Calculated properties

Formula; Symmetry; System; Functional; Volume [Å³/atom]; measured
CuHg₂GaS₄; I4̄; -; HISS; 21.8; -
LiBeAs; F-43m; -; r2SCANh; 14.3; LiBeAs (P4/nmm): volume = 14.57 Å³/atom (diffraction)
monoclinic CrS; -; -; vdW-DF3-opt2; 13.8; CrS (P63/mmc): volume = 14.81 Å³/atom (diffraction)
Ce₂N₂Se; P3̄m1; -3% biaxial strain in the (0001) plane; DFT (PBEsol); 17.4; -